Computed values

Within DFT-r2SCAN, Sc4PdSnO [No. 63] is found to have an interband ε2 (3 eV) of 9.7 and an interband ε2 (5 eV) of 7.7.

TiLi2 [No. 191] was studied in DFT-HSE06, where its computed band gap equals 0.0 eV.

Within DFT-r2SCAN, HfZrPt [No. 62] (remark: metallic, and in good metals electrons carry most of the heat) is found to have a bulk over shear modulus of 3.33, a longitudinal sound speed of 3.99 km/s, a transverse sound speed of 1.85 km/s, a mean sound speed of 2.08 km/s, a Debye temperature of 226 K and a minimum lattice thermal conductivity of 0.57 W/(m K).

Within r2SCAN with HSE06 band edges, O-site N (N_O) in zircon-type YVO4 (remark: further charges may be stable) is found to have a transition level below conduction band (+3/+2) of 3.79 eV, a transition level above valence band (+2/0) of 1.72 eV, a transition level below conduction band (+2/0) of 2.77 eV, a transition level above valence band (0/-1) of 2.27 eV and a transition level below conduction band (0/-1) of 2.22 eV.

Within r2SCAN+rVV10, the (131) surface of La6PS5 [C2/m] (ending in La6PS5 over La6PS5) is found to have an outer atoms move out from slab middle (La) of -0.14 Å, an outer atoms move out from slab middle (S) of 0.08 Å and an outer atoms move out from slab middle (P) of 0.07 Å.

Within DFT-r2SCAN, Ca2Zn [No. 12] is found to have an elastic constant (C11) of 27.3 GPa, an elastic constant (C12) of 22.7 GPa, an elastic constant (C13) of 19.4 GPa, an elastic constant (C22) of 29.4 GPa, an elastic constant (C23) of 19.4 GPa and an elastic constant (C33) of 41.5 GPa.

VAu2 [No. 12] was studied in DFT-r2SCAN, where its volume equals 16 Å³/atom. Experimentally, VAu2 (Cmcm) has a volume of 15.93 Å³/atom (diffraction).

Within DFT-r2SCAN, Sc2CoCu [Fm-3m] is found to have a wavelength (dip in reflectance) of 420 nm and a reflectance (dip in reflectance) of 36 %.

Within r2SCAN+rVV10, Re2O7 [No. 19] is found to have an electron mass (along a) of 2.3 m_e and an electron mass (along b) of 24 m_e.

YSc3S6 [No. 11] was studied in phonons at Γ and the response to a field (r2SCAN+rVV10), where its static permittivity, as AMSET was given it equals 18.2 and its polar phonon's effective energy equals 45 meV.

Sr2MgSbO6 [Fm-3m] was studied in DFT-r2SCAN, where its shear modulus equals 70.4 GPa, its Young's modulus equals 179 GPa, its Poisson ratio equals 0.27, its density equals 5.43 g/cm³, its hydrostatic bulk modulus equals 132 GPa and its universal anisotropy index equals 0.09.

Within DFT-PBEsol, In2Ga2AlSb5 [No. 119] is found to have a shear modulus (Hill average) of 25.45 GPa, a Young's modulus (Hill average) of 64.83 GPa, an elastic constant C11 of 86.02 GPa, an elastic constant C12 of 21.16 GPa, an elastic constant C13 of 35.99 GPa and an elastic constant C33 of 71.14 GPa.

YAg6Si2 [No. 123] was studied in DFT-r2SCAN, where its volume equals 18 Å³/atom.

Within DFT-r2SCAN, BaPd2InGe [No. 129] is found to have a states at the Fermi level per eV per atom of its element (Ba 5d) of 0.60, a states at the Fermi level per eV per atom of its element (Pd 4d) of 0.28, a states at the Fermi level per eV per atom of its element (In 5s) of 0.051, a states at the Fermi level per eV per atom of its element (In 5p) of 0.84, a states at the Fermi level per eV per atom of its element (Ge 4s) of 0.052 and a states at the Fermi level per eV per atom of its element (Ge 4p) of 0.75.

Within DFT-r2SCAN, LaRh2Cu4 [No. 139] is found to have an interband ε2 (0.5 eV) of 78, an interband ε2 (0.75 eV) of 66, an interband ε2 (1 eV) of 51, an interband ε2 (1.25 eV) of 36, an interband ε2 (1.5 eV) of 26 and an interband ε2 (2 eV) of 19.

La2MnIr2 [Immm] was studied in DFT-r2SCAN, where its formation energy equals -0.7 eV/atom.

ScInGeAl [No. 2] was studied in HISS, where its density of states within about 0.4 eV of the Fermi level equals 0.309 states/eV per atom.

Within PET-OMAD-S (machine-learned potential), Zr-site Sn (Sn_Zr) in Zr3Ag3S8 [No. 166] (1 out of 6) is found to have a substitution energy of 3.5 eV.

Sr2NiZn7 [No. 115] was studied in DFT-r2SCAN, where its states at the Fermi level equals 0.53 per eV per atom.

Within DFT-r2SCAN, ScHf5 [No. 189] is found to have a bulk modulus of 100 GPa.

ScHfIrPt [No. 216] was studied in DFT-r2SCAN, where its interband ε2 (3 eV) equals 6.0 and its interband ε2 (5 eV) equals 15.

C9H9FN2O [No. 2] was studied in DFT-HSE06, where its computed least direct gap equals 3.91 eV and its computed band gap with spin-orbit coupling equals 3.85 eV.

Within DFT-r2SCAN, Al2O3 [No. 11] is found to have a shear modulus of 63.1 GPa, a Young's modulus of 162 GPa, a Poisson ratio of 0.28, a density of 3.31 g/cm³, a hydrostatic bulk modulus of 94.2 GPa and a universal anisotropy index of 3.3. When Al2O3 (R-3c) is measured, the Poisson's ratio is 0.22 (ceramic, sintered). When Al2O3 (corundum, R-3c) is measured, the Young's modulus is 380 GPa (synthetic) and the density is 4 g/cm³ (298 K). When Al2O3 (phase not stated) is measured, the shear modulus is 155 GPa (ceramic, 99.9% purity) and the bulk modulus is 250 GPa (298 K, adiabatic).

Within DFT-r2SCAN, TaNiZn [No. 51] is found to have a states at Fermi level with spin-orbit coupling of 0.44 per eV per atom and a cohesive energy with spin-orbit coupling of 4.69 eV/atom.